With r2SCAN, we obtain for Co1 Ga1 Sn1 (C2/m) a formation energy per atom of 0.0 eV/atom.
With r2SCAN+rVV10, we obtain for InTe (indium monotelluride) (P4/m) an occupation n_5s per In atom of 1.3, a normalized first moment of the occupied In 5s projected density of states about E_F of -5.39 eV, an occupation n_5p per In atom of 1.7, an occupation n_5s per Te atom of 1.7, a normalized first moment of the occupied Te 5s projected density of states about E_F of -11.63 eV and an occupation n_5p per Te atom of 4.2.
Calculations on YHf5N4 (C2/m) with r2SCAN yield a shear elastic modulus of 115 GPa and a tensile modulus of 289 GPa.
With r2SCAN, we obtain for InAl3As4 (P-43m) a main Raman peak position of 213 cm-1, a percentage of the total Raman spectral area in the strongest line of 32, a scattering efficiency of the strongest Raman line of 850 ×10⁻⁹ per cm per sr, a Raman efficiency summed over all modes of 2700 ×10⁻⁹ per cm per sr and an average electronic dielectric constant of 8.98.
Calculations on a random alloy of Cd0.486Mg0.514Te (F-43m) with HSE06 yield a calculated band-gap energy of 2.4 eV.
Calculations on As1 Mg3 P1 (P3m1) with r2SCAN+rVV10 yield a net magnetization of 0.0 μB per atom.
Calculations on B2 La1 Ni8 Sr1 (P6/mmm) with r2SCAN yield a bulk modulus B_0 of 149 GPa.
With PBEsol, we obtain for Ca1 Mg1 Rb2 Sb2 (P-4m2) a calculated band-gap energy of 1.2 eV.
With r2SCAN with HSE06 band edges, we obtain for copper on the beryllium site (Cu_Be) in Be2 O10 P3 Rb1 (C2/c) (growth conditions giving the lowest defect formation energy) an E_form at the VBM (q = +1) of -0.34 eV, an E_form at the VBM (q = 0) of 0.74 eV and an E_form at the VBM (q = -1) of 5.07 eV.
With r2SCAN, we obtain for Ni6 Y12 Zn1 (Im-3) a number of interstitial electrons per formula unit of 1.36.
Calculations on YBi2O4Te (P4/mmm) with r2SCAN yield an average Bader volume of Y of 12.0 Å3, an average Bader volume of Bi of 21.2 Å3, an average Bader volume of O of 13.4 Å3 and an average Bader volume of Te of 42.7 Å3.
Calculations on glassy Ag11Se60S29 with r2SCAN with HSE06's shift (remark: a learned potential made the glass; this method failed a lab check: Tauc gap, between like materials) yield a calculated Tauc gap of 0.947 eV.
With r2SCAN, we obtain for Ac1 N1 P1 Ru1 (P4/nmm) an Im ε_inter at ħω = 3 eV of 7.3 and an Im ε_inter at ħω = 5 eV of 7.8.
Calculations on a film of rhombohedral Ga2O3(01-12) on MgSiN2(010) with r2SCAN+rVV10 yield a work of separation per unit area of 3.45 J/m^2, a shortest interatomic distance across the interface of 1.68 angstrom and an interface dipole of 0.736 eV.
Calculations on Fe1 Ga1 (Pm-3m) with SevenNet-0 (machine-learned potential) yield a bulk modulus B_0 of 113 GPa.
With r2SCAN, we obtain for Al4 Ra1 S7 (Pmn21) a mean on-site interatomic force constant (IFC) for Ra of 30 N/m, a mean on-site interatomic force constant (IFC) for Al of 215 N/m and a mean on-site interatomic force constant (IFC) for S of 152 N/m.
With r2SCAN+rVV10, we obtain for Sr2Cu2Cl7 (C2/m) a distance between the nearest copper and chlorine atoms of 2.25 angstrom and a distance between the nearest strontium and chlorine atoms of 2.89 angstrom.
With r2SCAN, we obtain for the Cu1 Li1 N4 P2 (213) surface (I-4) (remark: may be polar) a surface energy per unit area of 2.0 J/m^2.
With r2SCAN, we obtain for Y5AlSi5 (Cmcm) a bulk modulus B_0 of 92 GPa.
Calculations on I4 Na2 Sr1 (Imma) with r2SCAN+rVV10 yield an E_hull of 40 meV per atom, an atomization energy per atom of 3.07 eV/atom, a calculated density of 3.64 g/cm^3 and a DFT+SOC formation energy of -1.618 eV/atom.
With r2SCAN+U+rVV10, we obtain for Cl6 H1 Ni1 Rb2 (C2/m) a m_e*[010] of 3.4 m0.
Calculations on C10H14MgN4O8 (P-1) (biaxial ε_∥ = +1.5%, (001) plane) with r2SCAN+D3(BJ) yield a volume of 9 Å3/atom. Experimentally, unstrained C10H14MgN4O8 (P-1) has a volume of 9.69 Å³/atom (293 K, diffraction).
With r2SCAN+rVV10, we obtain for Bi2 Cs2 Rb1 Tl1 (Ibam) an E_hull of 18 meV per atom, an atomization energy per atom of 2.09 eV/atom, a calculated density of 5.75 g/cm^3 and a DFT+SOC formation energy of -0.470 eV/atom.
Calculations on C12H19NO4 (P21) with r2SCAN+rVV10 yield a stiffness coefficient c44 of 11.3 GPa, a stiffness coefficient c55 of 8.8 GPa, a stiffness coefficient c66 of 8.9 GPa, a stiffness coefficient c15 of 2.0 GPa, a stiffness coefficient c25 of -0.5 GPa and a stiffness coefficient c35 of -2.8 GPa.
With SevenNet-0 (machine-learned potential), we obtain for Ag1 Ba2 Li1 P2 (P-6m2) a Hill-averaged shear modulus G_H of 19.86 GPa, a Hill-averaged Young's modulus of 52.30 GPa, a second-order elastic constant C11 of 85.43 GPa, a second-order elastic constant C12 of 38.44 GPa, a second-order elastic constant C13 of 32.16 GPa and a second-order elastic constant C33 of 60.76 GPa.
With r2SCAN, we obtain for TiFe3C (Pm-3m) a volume of 11 Å3/atom.
With r2SCAN, we obtain for Li2Sr3In (P-3m1) an Im ε_inter at ħω = 0.5 eV of 74, an Im ε_inter at ħω = 0.75 eV of 35, an Im ε_inter at ħω = 1 eV of 16, an Im ε_inter at ħω = 1.25 eV of 11, an Im ε_inter at ħω = 1.5 eV of 8.6 and an Im ε_inter at ħω = 2 eV of 8.4.
With r2SCAN+rVV10, we obtain for a film of monoclinic Al2O3(100) on ZnCl2(010) a work of separation per unit area of 0.36 J/m^2, a shortest interatomic distance across the interface of 2.09 angstrom and an interface dipole of -1.39 eV.
With r2SCAN, we obtain for Mg2 Sc1 (I41/amd) a formation energy per atom of 0.0 eV/atom.
Calculations on C6H20I4N2O2Pb (P21/c) with r2SCAN shifted to the HSE06 gap with spin–orbit coupling yield a static index of refraction (electronic only) of 2.07, an ion-clamped dielectric constant of 4.27, an index of refraction at 589 nm of 2.40, an optical anisotropy Δn in the long-wavelength limit of 0.071, a 589 nm birefringence of 0.263 and a photon energy at which the direct absorption coefficient reaches 1 μm⁻¹ of 1.67 eV.
Calculations on AgMgRuF6 (P-31c) with r2SCAN yield an electron effective mass of 30.00 m0.
With PET-MAD-S 1.6+D3(BJ) (machine-learned potential), we obtain for 4H-tin diselenide a volume of 26 Å3/atom. Experimentally, SnSe2 (P-3m1) has a volume of 25.74 Å³/atom (diffraction).